1. cubic ordered InSb₀.₁₂₅As₀.₈₇₅ (F4̄3m): r2SCAN+rVV10 B/G 2.12, longitudinal sound velocity 4.09 km s⁻¹, shear wave velocity 2.20 km s⁻¹, v_m 2.46 km s⁻¹, characteristic Debye temperature Θ 238 K, minimum phonon thermal conductivity 0.50 W/mK
2. monoclinic FeMgGe₂O₆ (C2/c): r2SCAN+U B/G 2.07, longitudinal sound velocity 6.73 km s⁻¹, shear wave velocity 3.65 km s⁻¹, v_m 4.07 km s⁻¹, characteristic Debye temperature Θ 542 K, minimum phonon thermal conductivity 1.6 W/mK
3. Y3Mg3RhPdCu (P-6): DFT (r2SCAN) (remark: metallic, and in good metals electrons carry most of the heat) B/G 3.29, longitudinal sound velocity 4.40 km s⁻¹, shear wave velocity 2.05 km s⁻¹, v_m 2.30 km s⁻¹, characteristic Debye temperature Θ 248 K, minimum phonon thermal conductivity 0.62 W/mK
4. LiFeSi2O6 (C2/c): r2SCAN+U B/G 1.82, longitudinal sound velocity 7.82 km s⁻¹, shear wave velocity 4.40 km s⁻¹, v_m 4.90 km s⁻¹, characteristic Debye temperature Θ 666 K, minimum phonon thermal conductivity 1.9 W/mK
5. monoclinic tellurium dioxide (C2/c): r2SCAN+rVV10 B/G 1.47, longitudinal sound velocity 3.52 km s⁻¹, shear wave velocity 2.10 km s⁻¹, v_m 2.33 km s⁻¹, characteristic Debye temperature Θ 279 K, minimum phonon thermal conductivity 0.70 W/mK; vs expt.: TeO2 (P41212): transverse speed of sound 0.617 km/s (slow shear wave); TeO2 (P43212): mean speed of sound 1.907 km/s (single crystal, 303 K), Debye temperature 235 K (single crystal, from elastic constants, resonant ultrasound elastic constants to 10 K); TeO2 (tetragonal, P41212): longitudinal speed of sound 3.472 km/s (293 K, Hill average from single-crystal constants, ultrasonic pulse)
6. hexagonal PbCuDy (P6₃/mmc): DFT (r2SCAN) (remark: metallic, and in good metals electrons carry most of the heat) B/G 1.78, longitudinal sound velocity 3.55 km s⁻¹, shear wave velocity 2.01 km s⁻¹, v_m 2.24 km s⁻¹, characteristic Debye temperature Θ 236 K, minimum phonon thermal conductivity 0.53 W/mK
7. Cs3Mo2Br9 (P63/mmc): r2SCAN+U+rVV10 B/G 1.83, longitudinal sound velocity 2.39 km s⁻¹, shear wave velocity 1.35 km s⁻¹, v_m 1.50 km s⁻¹, characteristic Debye temperature Θ 138 K, minimum phonon thermal conductivity 0.27 W/mK
8. monoclinic CoMn₃P₄ (Pm): DFT (r2SCAN) (remark: metallic, and in good metals electrons carry most of the heat) B/G 1.04, longitudinal sound velocity 6.87 km s⁻¹, shear wave velocity 4.46 km s⁻¹, v_m 4.89 km s⁻¹, characteristic Debye temperature Θ 635 K, minimum phonon thermal conductivity 1.7 W/mK
9. Pd9AuAl2 (P4/mmm): DFT (r2SCAN) (remark: metallic, and in good metals electrons carry most of the heat) B/G 4.06, longitudinal sound velocity 4.61 km s⁻¹, shear wave velocity 1.99 km s⁻¹, v_m 2.24 km s⁻¹, characteristic Debye temperature Θ 272 K, minimum phonon thermal conductivity 0.79 W/mK
10. tetragonal ZnNi₉Fe₂ (P4/mmm): DFT (r2SCAN) (remark: metallic, and in good metals electrons carry most of the heat) B/G 2.04, longitudinal sound velocity 6.13 km s⁻¹, shear wave velocity 3.34 km s⁻¹, v_m 3.72 km s⁻¹, characteristic Debye temperature Θ 500 K, minimum phonon thermal conductivity 1.5 W/mK
11. tetragonal KTeOF₃ (P4₂/n): DFT (r2SCAN) B/G 1.98, longitudinal sound velocity 3.27 km s⁻¹, shear wave velocity 1.80 km s⁻¹, v_m 2.00 km s⁻¹, characteristic Debye temperature Θ 233 K, minimum phonon thermal conductivity 0.58 W/mK
12. V3P2 (P4/m): DFT (r2SCAN) (remark: metallic, and in good metals electrons carry most of the heat) B/G 1.37, longitudinal sound velocity 7.58 km s⁻¹, shear wave velocity 4.61 km s⁻¹, v_m 5.09 km s⁻¹, characteristic Debye temperature Θ 643 K, minimum phonon thermal conductivity 1.7 W/mK